Computed values

According to r2SCAN, TaCa7Si2N9 in P21/m has an electrons per atom (filled shells, Ta 5d) of 2.9, a band centre from the valence band top (filled shells, Ta 5d) of -2.73 eV, an electrons per atom (filled shells, Si 3p) of 1.1, a band centre from the valence band top (filled shells, Si 3p) of -3.95 eV, an electrons per atom (filled shells, N 2p) of 4.6 and a band centre from the valence band top (filled shells, N 2p) of -1.99 eV.

According to r2SCAN+U, Fe2Sr2BaO6 in I4/mmm has a mean Bader basin volume (Ba) of 22.7 Å³, a mean Bader basin volume (Sr) of 16.6 Å³, a mean Bader basin volume (Fe) of 9.1 Å³ and a mean Bader basin volume (O) of 14.3 Å³.

According to r2SCAN, AgCu3Ca2P4 in P-4m2 has a shear modulus of 33.5 GPa, a Young's modulus of 89.9 GPa, a Poisson ratio of 0.34, a density of 5.03 g/cm³, a hydrostatic bulk modulus of 95.3 GPa and a universal anisotropy index of 0.34.

At the r2SCAN level, Al4Nb2Sc in I4/mmm shows a plasma frequency of 3.67 eV, a rms Fermi velocity of 5.03 ×10⁵ m/s, a resistivity times mean free path of 19.1 ×10⁻¹⁶ Ω m², a lowest plasma frequency of 3.59 eV, a highest plasma frequency of 3.83 eV and a resistivity times mean free path along best axis of 17.5 ×10⁻¹⁶ Ω m².

At the r2SCAN+rVV10 level, Sn2OBr2 in C2/m shows a mean electron mass of 0.50 m_e.

At the r2SCAN level, MgCa2Ge2 in P4/mbm shows a colour CIELAB (L*) of 67, a colour CIELAB (a*) of 0.00, a colour CIELAB (b*) of -8 and a colour CIELAB (C*) of 8.

According to r2SCAN, an excess electron self-trapped as a small polaron in Sr2GeO4 in Fddd has a trapping energy of 0.06 eV, a level below conduction band of 2.33 eV and a distortion energy of 2.27 eV.

According to r2SCAN+U, Mn9Ca2O13 in P-1 has a states at the Fermi level of 0.11 per eV per atom.

According to r2SCAN, Ru6CuP4 in P-6m2 has a volume of 13.3 Å³/atom.

According to r2SCAN, Ti3Co4In in P4/mmm has a resistivity times mean free path along worst axis of 27.5 ×10⁻¹⁶ Ω m² and a spin polarisation of current of 99 %.

At the r2SCAN level, Ga3Cu7Ca2 in P2/m shows a field gradient Vzz (Ca) of 2.21 ×10²¹ V/m², a field gradient's asymmetry (Ca) of 0.21, a quadrupole coupling size (Ca) of 2.18 MHz and a highest NQR line (Ca) of 0.464 MHz.

At the r2SCAN+rVV10 level, In2Ba3Se6 in C2/c shows an energy above hull of 36 meV/atom, a cohesive energy of 4.20 eV/atom and a density of 5.31 g/cm³.

At the DD-RSH-CAM level, the point defect V_O in Y4Si2O7S3 in I41/amd (site 32i at 0.12 0.11 0.04) (remark: further charges may be stable) shows a transition level above valence band (+2/0) of 2.15 eV and a transition level below conduction band (+2/0) of 2.04 eV.

At the r2SCAN level, ZnAgPS4 in Pna21 shows a bulk modulus of 41 GPa.

At the r2SCAN level, Ga3FeBa in Pm-3m shows a states at the Fermi level of 0.34 per eV per atom.

According to r2SCAN, AlBi3O6 in Cmc21 (remark: has imaginary modes) has a most imaginary phonon frequency of -121 cm-1, a highest phonon frequency of 796 cm-1 and a highest longitudinal phonon frequency at gamma of 796 cm-1.

According to r2SCAN, Pt19Ge12 in C2 has a states at Fermi level with spin-orbit coupling of 0.30 per eV per atom.

At the r2SCAN with HSE06 band edges level, O vacancy in wolframite-type ScNbO4 in P2/c (site 4g at 0.28 0.39 0.06) (remark: further charges may be stable) shows a zero phonon line (hole capture at charge +1) of 3.57 eV, a relaxation energy (hole capture at charge +1) of 1.09 eV, a mean phonon energy (hole capture at charge +1) of 60 meV, a lower bound on the Huang Rhys factor (hole capture at charge +1) of 18.3 and an emission peak if radiative (hole capture at charge +1) of 2.48 eV.

According to r2SCAN, Hf4CoPd in P4/mcc has a field gradient Vzz (Hf) of 17.7 ×10²¹ V/m², a field gradient's asymmetry (Hf) of 0.70, a quadrupole coupling size (Hf) of 1442 MHz, a highest NQR line (Hf) of 293 MHz, a field gradient Vzz (Co) of -0.47 ×10²¹ V/m² and a field gradient's asymmetry (Co) of 0.00.

According to r2SCAN+rVV10, amorphous Hf74Si18Mg8 oxide (remark: a learned potential made the glass) has a density of 7.72 g/cm³.

According to r2SCAN, GdP5(10-1) in P21/m (terminated by P over GdP2) has a surface energy of 0.79 J/m2.

At the r2SCAN level, Mn3Co in Pm-3m (remark: doubtful) shows a density of states within about 0.4 eV of the Fermi level of 1.290 states/eV per atom.

At the r2SCAN+SOC level, VLa2BaO5 in Immm shows a magnetic anisotropy constant of 0.038 MJ/m³ and a magnetic anisotropy energy of 0.034 meV per magnetic atom.

At the r2SCAN shifted to the HSE06 gap level, CaF2 in P-62m shows a refractive index at long wavelengths of 1.51, an electronic permittivity of 2.27, a refractive index at 589 nm of 1.51, a birefringence at long wavelengths of 0.011, a birefringence at 589 nm of 0.012 and a Abbe number of 110. In the lab, CaF2 (Fm-3m) shows a refractive index of 1.434 (at 589 nm) and a size of the birefringence of 0.0025 (evaporated film, from columnar microstructure, optic axis normal to film). In the lab, CaF2 (fluorite, Fm-3m) shows an electronic permittivity of 2.045.